Computed values

LiSrBO3 in P21/c was studied in r2SCAN, where its maximum phonon frequency equals 1366 cm-1, its frequency of the highest longitudinal optical (LO) mode at the Γ point equals 1366 cm-1, its average phonon frequency ⟨ω⟩ equals 472 cm-1, its ΘD from the first moment of the phonon DOS equals 906 K, its maximum phonon gap width Δω_max equals 292 cm-1 and its energy of zero-point lattice vibrations equals 87.9 meV atom⁻¹.

YZnSn2 in P4/nmm was studied in r2SCAN, where its maximum phonon frequency equals 193 cm-1, its average phonon frequency ⟨ω⟩ equals 113 cm-1, its ΘD from the first moment of the phonon DOS equals 216 K, its maximum phonon gap width Δω_max equals 0 cm-1, its energy of zero-point lattice vibrations equals 21.0 meV atom⁻¹ and its specific heat cv at 298 K equals 0.248 kJ/(kg K).

Te2SO7 in Pmn21 was studied in r2SCAN+rVV10, where its maximum phonon frequency equals 1208 cm-1, its average phonon frequency ⟨ω⟩ equals 425 cm-1, its ΘD from the first moment of the phonon DOS equals 815 K, its maximum phonon gap width Δω_max equals 141 cm-1, its energy of zero-point lattice vibrations equals 79.0 meV atom⁻¹ and its specific heat cv at 298 K equals 0.439 kJ/(kg K).

Sr2PbF6 in Immm was studied in r2SCAN, where its maximum phonon frequency equals 370 cm-1, its frequency of the highest longitudinal optical (LO) mode at the Γ point equals 370 cm-1, its average phonon frequency ⟨ω⟩ equals 196 cm-1, its ΘD from the first moment of the phonon DOS equals 376 K, its maximum phonon gap width Δω_max equals 21 cm-1 and its energy of zero-point lattice vibrations equals 36.4 meV atom⁻¹.

trirutile-type lithium hexafluorotitanate was studied in r2SCAN, where its maximum phonon frequency equals 719 cm-1, its frequency of the highest longitudinal optical (LO) mode at the Γ point equals 719 cm-1, its average phonon frequency ⟨ω⟩ equals 315 cm-1, its ΘD from the first moment of the phonon DOS equals 603 K, its maximum phonon gap width Δω_max equals 15 cm-1 and its energy of zero-point lattice vibrations equals 58.5 meV atom⁻¹.

C2H6N4NaO4P in C2/c was studied in r2SCAN+rVV10, where its maximum phonon frequency equals 3562 cm-1, its frequency of the highest longitudinal optical (LO) mode at the Γ point equals 3562 cm-1, its average phonon frequency ⟨ω⟩ equals 992 cm-1, its ΘD from the first moment of the phonon DOS equals 1903 K, its maximum phonon gap width Δω_max equals 1694 cm-1 and its energy of zero-point lattice vibrations equals 184.5 meV atom⁻¹.

MnInCrO4 in Imma was studied in r2SCAN+U, where its maximum phonon frequency equals 645 cm-1, its frequency of the highest longitudinal optical (LO) mode at the Γ point equals 645 cm-1, its average phonon frequency ⟨ω⟩ equals 353 cm-1, its ΘD from the first moment of the phonon DOS equals 678 K, its maximum phonon gap width Δω_max equals 0 cm-1 and its energy of zero-point lattice vibrations equals 65.7 meV atom⁻¹.

yellow-phase CsSnI3 in Pnma was studied in r2SCAN+rVV10, where its maximum phonon frequency equals 143 cm-1, its frequency of the highest longitudinal optical (LO) mode at the Γ point equals 143 cm-1, its average phonon frequency ⟨ω⟩ equals 63 cm-1, its ΘD from the first moment of the phonon DOS equals 122 K, its maximum phonon gap width Δω_max equals 0 cm-1 and its energy of zero-point lattice vibrations equals 11.8 meV atom⁻¹.

SrNi2P2 in I4/mmm was studied in r2SCAN, where its maximum phonon frequency equals 345 cm-1, its average phonon frequency ⟨ω⟩ equals 198 cm-1, its ΘD from the first moment of the phonon DOS equals 381 K, its maximum phonon gap width Δω_max equals 85 cm-1, its energy of zero-point lattice vibrations equals 36.9 meV atom⁻¹ and its specific heat cv at 298 K equals 0.426 kJ/(kg K). In experiments on SrNi2P2 (Immm), the Debye temperature is 348 K (calorimetric, specific heat).

Within r2SCAN+U, YCoO3 in Pnma is found to have a maximum phonon frequency of 693 cm-1, a frequency of the highest longitudinal optical (LO) mode at the Γ point of 693 cm-1, an average phonon frequency ⟨ω⟩ of 383 cm-1, a ΘD from the first moment of the phonon DOS of 736 K, a maximum phonon gap width Δω_max of 46 cm-1 and an energy of zero-point lattice vibrations of 71.3 meV atom⁻¹.

Hf2CN in R-3m was studied in r2SCAN, where its maximum phonon frequency equals 674 cm-1, its average phonon frequency ⟨ω⟩ equals 343 cm-1, its ΘD from the first moment of the phonon DOS equals 658 K, its maximum phonon gap width Δω_max equals 211 cm-1, its energy of zero-point lattice vibrations equals 63.8 meV atom⁻¹ and its specific heat cv at 298 K equals 0.201 kJ/(kg K).

Sr6SeS5 in C2/m was studied in r2SCAN+rVV10, where its maximum phonon frequency equals 284 cm-1, its frequency of the highest longitudinal optical (LO) mode at the Γ point equals 284 cm-1, its average phonon frequency ⟨ω⟩ equals 156 cm-1, its ΘD from the first moment of the phonon DOS equals 298 K, its maximum phonon gap width Δω_max equals 0 cm-1 and its energy of zero-point lattice vibrations equals 28.9 meV atom⁻¹.

Within r2SCAN+rVV10, GeAsTe3 in P-31m is found to have a maximum phonon frequency of 300 cm-1, an average phonon frequency ⟨ω⟩ of 114 cm-1, a ΘD from the first moment of the phonon DOS of 218 K, a maximum phonon gap width Δω_max of 62 cm-1, an energy of zero-point lattice vibrations of 21.1 meV atom⁻¹ and a specific heat cv at 298 K of 0.227 kJ/(kg K).

NbO(AsO4) in P4/n was studied in r2SCAN, where its maximum phonon frequency equals 1019 cm-1, its frequency of the highest longitudinal optical (LO) mode at the Γ point equals 1019 cm-1, its average phonon frequency ⟨ω⟩ equals 418 cm-1, its ΘD from the first moment of the phonon DOS equals 802 K, its maximum phonon gap width Δω_max equals 211 cm-1 and its energy of zero-point lattice vibrations equals 77.8 meV atom⁻¹.

YMg2Cr3S8 in R-3m was studied in r2SCAN, where its maximum phonon frequency equals 398 cm-1, its frequency of the highest longitudinal optical (LO) mode at the Γ point equals 392 cm-1, its average phonon frequency ⟨ω⟩ equals 241 cm-1, its ΘD from the first moment of the phonon DOS equals 462 K, its maximum phonon gap width Δω_max equals 0 cm-1 and its energy of zero-point lattice vibrations equals 44.8 meV atom⁻¹.

Within r2SCAN+rVV10, BaYAgTe2S in Cmcm is found to have a maximum phonon frequency of 265 cm-1, a frequency of the highest longitudinal optical (LO) mode at the Γ point of 261 cm-1, an average phonon frequency ⟨ω⟩ of 118 cm-1, a ΘD from the first moment of the phonon DOS of 226 K, a maximum phonon gap width Δω_max of 0 cm-1 and an energy of zero-point lattice vibrations of 21.9 meV atom⁻¹.

tetragonal CsPb2Cl5 in I4/mcm was studied in r2SCAN+rVV10, where its maximum phonon frequency equals 227 cm-1, its frequency of the highest longitudinal optical (LO) mode at the Γ point equals 221 cm-1, its average phonon frequency ⟨ω⟩ equals 110 cm-1, its ΘD from the first moment of the phonon DOS equals 210 K, its maximum phonon gap width Δω_max equals 0 cm-1 and its energy of zero-point lattice vibrations equals 20.4 meV atom⁻¹.

PtSnSe in P213 was studied in r2SCAN, where its maximum phonon frequency equals 213 cm-1, its average phonon frequency ⟨ω⟩ equals 149 cm-1, its ΘD from the first moment of the phonon DOS equals 285 K, its maximum phonon gap width Δω_max equals 8 cm-1, its energy of zero-point lattice vibrations equals 27.6 meV atom⁻¹ and its specific heat cv at 298 K equals 0.182 kJ/(kg K).

Sr2MgGe2O7 melilite was studied in r2SCAN, where its maximum phonon frequency equals 869 cm-1, its frequency of the highest longitudinal optical (LO) mode at the Γ point equals 869 cm-1, its average phonon frequency ⟨ω⟩ equals 359 cm-1, its ΘD from the first moment of the phonon DOS equals 688 K, its maximum phonon gap width Δω_max equals 137 cm-1 and its energy of zero-point lattice vibrations equals 66.7 meV atom⁻¹.

BaZnGe in P63/mmc was studied in r2SCAN, where its maximum phonon frequency equals 196 cm-1, its average phonon frequency ⟨ω⟩ equals 112 cm-1, its ΘD from the first moment of the phonon DOS equals 215 K, its maximum phonon gap width Δω_max equals 7 cm-1, its energy of zero-point lattice vibrations equals 20.9 meV atom⁻¹ and its specific heat cv at 298 K equals 0.264 kJ/(kg K).

Within r2SCAN, triplite lithium copper fluorosulfate is found to have a maximum phonon frequency of 1259 cm-1, an average phonon frequency ⟨ω⟩ of 439 cm-1, a ΘD from the first moment of the phonon DOS of 843 K, a maximum phonon gap width Δω_max of 322 cm-1, an energy of zero-point lattice vibrations of 81.7 meV atom⁻¹ and a specific heat cv at 298 K of 0.752 kJ/(kg K).

MnGeTeO6 in P-31c was studied in r2SCAN+U, where its maximum phonon frequency equals 737 cm-1, its average phonon frequency ⟨ω⟩ equals 406 cm-1, its ΘD from the first moment of the phonon DOS equals 779 K, its maximum phonon gap width Δω_max equals 28 cm-1, its energy of zero-point lattice vibrations equals 75.5 meV atom⁻¹ and its specific heat cv at 298 K equals 0.458 kJ/(kg K).

TaSbO5 in C2/c was studied in r2SCAN, where its maximum phonon frequency equals 1001 cm-1, its frequency of the highest longitudinal optical (LO) mode at the Γ point equals 985 cm-1, its average phonon frequency ⟨ω⟩ equals 399 cm-1, its ΘD from the first moment of the phonon DOS equals 765 K, its maximum phonon gap width Δω_max equals 52 cm-1 and its energy of zero-point lattice vibrations equals 74.1 meV atom⁻¹.

SrCa2CuF8 in P-1 was studied in r2SCAN, where its maximum phonon frequency equals 552 cm-1, its frequency of the highest longitudinal optical (LO) mode at the Γ point equals 552 cm-1, its average phonon frequency ⟨ω⟩ equals 247 cm-1, its ΘD from the first moment of the phonon DOS equals 474 K, its maximum phonon gap width Δω_max equals 21 cm-1 and its energy of zero-point lattice vibrations equals 45.9 meV atom⁻¹.

BiB2O4(OH) in P31 was studied in r2SCAN, where its maximum phonon frequency equals 3588 cm-1, its frequency of the highest longitudinal optical (LO) mode at the Γ point equals 3578 cm-1, its average phonon frequency ⟨ω⟩ equals 685 cm-1, its ΘD from the first moment of the phonon DOS equals 1314 K, its maximum phonon gap width Δω_max equals 2272 cm-1 and its energy of zero-point lattice vibrations equals 127.3 meV atom⁻¹.

Within r2SCAN, Y4MgS7 in Cm is found to have a maximum phonon frequency of 363 cm-1 and a frequency of the highest longitudinal optical (LO) mode at the Γ point of 363 cm-1.

Bi3ScO6 in R-3 was studied in r2SCAN, where its maximum phonon frequency equals 656 cm-1, its average phonon frequency ⟨ω⟩ equals 261 cm-1, its ΘD from the first moment of the phonon DOS equals 500 K, its maximum phonon gap width Δω_max equals 0 cm-1, its energy of zero-point lattice vibrations equals 48.5 meV atom⁻¹ and its specific heat cv at 298 K equals 0.276 kJ/(kg K).

Within r2SCAN, SrAu2F8 in I422 is found to have a maximum phonon frequency of 634 cm-1, a frequency of the highest longitudinal optical (LO) mode at the Γ point of 633 cm-1, an average phonon frequency ⟨ω⟩ of 261 cm-1, a ΘD from the first moment of the phonon DOS of 501 K, a maximum phonon gap width Δω_max of 257 cm-1 and an energy of zero-point lattice vibrations of 48.6 meV atom⁻¹.

Within r2SCAN, Sr2ZnRuO6 in C2/m (remark: has imaginary modes; may be too low, without LO-TO splitting) is found to have a maximum phonon frequency of 749 cm-1.

K2CoSe2 in Ibam was studied in r2SCAN+rVV10, where its maximum phonon frequency equals 245 cm-1, its frequency of the highest longitudinal optical (LO) mode at the Γ point equals 244 cm-1, its average phonon frequency ⟨ω⟩ equals 127 cm-1, its ΘD from the first moment of the phonon DOS equals 244 K, its maximum phonon gap width Δω_max equals 16 cm-1 and its energy of zero-point lattice vibrations equals 23.7 meV atom⁻¹.

Within r2SCAN+rVV10, ordered ZnTe0.5Se0.5 in I-42d is found to have a maximum phonon frequency of 236 cm-1, a frequency of the highest longitudinal optical (LO) mode at the Γ point of 236 cm-1, an average phonon frequency ⟨ω⟩ of 142 cm-1, a ΘD from the first moment of the phonon DOS of 272 K, a maximum phonon gap width Δω_max of 0 cm-1 and an energy of zero-point lattice vibrations of 26.4 meV atom⁻¹.

Within r2SCAN, SrMnN2 in P21/c (remark: may be too low, without LO-TO splitting) is found to have a maximum phonon frequency of 719 cm-1.